Calculated properties

With r2SCAN, we obtain for stannite-type silver zinc tin sulfide (evaluated at temperature T = 300 K) a κ_L,a of 1.6 W/(m K), a κ_lat (b axis) of 1.6 W/(m K) and a lattice part of the thermal conductivity along c of 0.86 W/(m K).
With r2SCAN, we obtain for the gallium silicide GaSi3 (P-3m1, #164) a density of 3.14 g/cm³, an E_hull (compound itself excluded from the hull) of 71 meV/atom, a cohesive energy of 4.14 eV atom⁻¹ and an electronic DOS g(E_F) of 0.15 per eV per atom.
Calculations on Sr4Sb2S (Cmce, #64) with r²SCAN+rVV10 yield an energy separation between the two highest valence bands of 0.04 eV.
Calculations on the (1 0 0) surface plane of Sr4(CN2)N2 (Pnma, #62) (terminated by Sr over N, N and Sr, from the bulk band edges) with HSE06 (remark: The ionisation energy lies outside the usual range, so it may be wrong) yield a surface electron affinity (EA) of -0.18 eV.
With HSE06, we obtain for Rb3Mn2O8 (R-3m) a maximum absolute site-projected moment within Mn spheres of 0.50 μB.
Calculations on the La-Mg compound LaMg5 (P6/mmm, #191) with r2SCAN yield a NN Mg–Mg separation of 3.03 angstrom and a d_NN(La–Mg) of 3.50 angstrom.
Calculations on amorphous Sb39Ag5Se56 with r²SCAN+rVV10 (remark: a learned potential made the glass; this method failed its lab check; its conductivities tend to be low) yield a 100 K thermal conductivity by the Allen-Feldman (AF) method of 0.157 W/(m K), a 150 K thermal conductivity by the Allen-Feldman (AF) method of 0.168 W/(m K), a 200 K thermal conductivity by the Allen-Feldman (AF) method of 0.173 W/(m K), a 250 K thermal conductivity by the Allen-Feldman (AF) method of 0.175 W/(m K), a 400 K thermal conductivity by the Allen-Feldman (AF) method of 0.178 W/(m K) and a 500 K thermal conductivity by the Allen-Feldman (AF) method of 0.178 W/(m K).
Calculations on BeAl2SiN4 (Pc, #7) with HSE06+D3 yield an atomic volume of 9.1 A^3/atom.
Calculations on MnPSe3 (manganese phosphorus triselenide) (C2/m, #12) with r²SCAN + spin-orbit coupling yield a magnetocrystalline anisotropy energy per unit volume of 0.0040 MJ/m³ and a magnetic anisotropy ΔE of 0.0029 meV per magnetic atom.
Calculations on the Nb-Ir compound NbIr (Cmmm, #65) with PBEsol yield a lowest q = 0 optical phonon frequency ν_opt (minus sign if imaginary) of 70.34 cm⁻¹.
With r2SCAN, we obtain for the Ru-In compound RuIn3 (P4_2/mnm, #136) (evaluated at temperature T = 600 K) a 100 × F_cubic/F_harmonic at classical thermal displacements of 22, a four-phonon share of heat-carrying phonon scattering in per cent of 10 and a percentage of lattice thermal conductivity from wave-like tunnelling of 13.
With M06-2X, we obtain for GeS (germanium monosulfide) (P2_1/m, #11) a theoretical band gap of 2.25 eV. As measured, GeS (orthorhombic layered alpha-GeS, Pnma) has a band gap of 1.56 eV (300 K, optical absorption).
With r2SCAN, we obtain for amorphous Te0.31Ge0.29Ga0.26Si0.14 (remark: a learned potential made the glass) a static relative permittivity of 19.583.
Calculations on ZrB (zirconium monoboride) (R-3m, #166) with optB86b-vdW yield an atomic volume of 13.8 A^3/atom.
With r2SCAN, we obtain for the cesium potassium platinum fluoride CsKPtF6 (P-31c, #163) a K quadrupolar coupling constant C_Q (absolute value) of 3.53 MHz, a highest K NQR frequency of 1.76 MHz, a V_zz at the F nucleus of 21.2 ×10²¹ V/m² and a F quadrupolar asymmetry parameter η_Q of 0.03.
Calculations on the Pt-Co-Ni compound PtCo3Ni (Cm, #8) with PBEsol yield an incompressibility of 244 GPa.
With MS2, we obtain for ordered Hg0.25Zn0.75Se0.25Te0.75 (Amm2, #38) (remark: doubtful: it includes the strain energy of another functional's geometry) a ΔH_f of -0.36 eV atom⁻¹.
With r²SCAN+rVV10, we obtain for the VS2/1L MoTe2 contact a work of adhesion W_adh for rigid separation of 0.343 J/m^2, an interfacial separation d_int of 3.44 angstrom, a contact work function of 5.68 eV and an E_vac(with sheet) − E_vac(without sheet) of -0.659 eV.
With HSE06, we obtain for AgVICl6 (P1, #1) a theoretical lowest direct bandgap of 1.96 eV and a theoretical E_g^SOC of 1.83 eV.
With r²SCAN+rVV10 shifted to the HSE06 gap, we obtain for Tl2CdPuSe4 (P2/m) a n_∞ of 3.65, a high-frequency dielectric constant ε_∞ of 13.3, a RI at 589 nm of 3.07, an optical anisotropy Δn in the long-wavelength limit of 0.648, a birefringence (λ = 589 nm) of 0.247 and an absorption threshold for vertical transitions at α = 1 μm⁻¹ of 0.43 eV.
Calculations on the Ti-Au compound Ti3Au2 (I4/mmm, #139) with r2SCAN yield a total magnetic moment per atom of 0.00 μ_B/atom.
With r2SCAN, we obtain for the Ba-Pd-Al compound Ba2Pd2Al3 (C2/m, #12) a reflectivity at 450 nm of 44 %, a reflectivity at 550 nm of 49 %, a reflectivity at 633 nm of 53 % and a reflectivity at 650 nm of 54 %.
With r2SCAN, we obtain for TaMo4C (I4/mmm) a density of 11.25 g/cm³, an E_hull (compound itself excluded from the hull) of -7 meV/atom, a cohesive energy of 6.59 eV atom⁻¹ and an electronic DOS g(E_F) of 0.39 per eV per atom.
Calculations on the beryllium cadmium selenide Be4CdSe5 (P3m1, #156) with GFN1-xTB (tight binding) yield a lowest q = 0 optical phonon frequency ν_opt (minus sign if imaginary) of 23.97 cm⁻¹.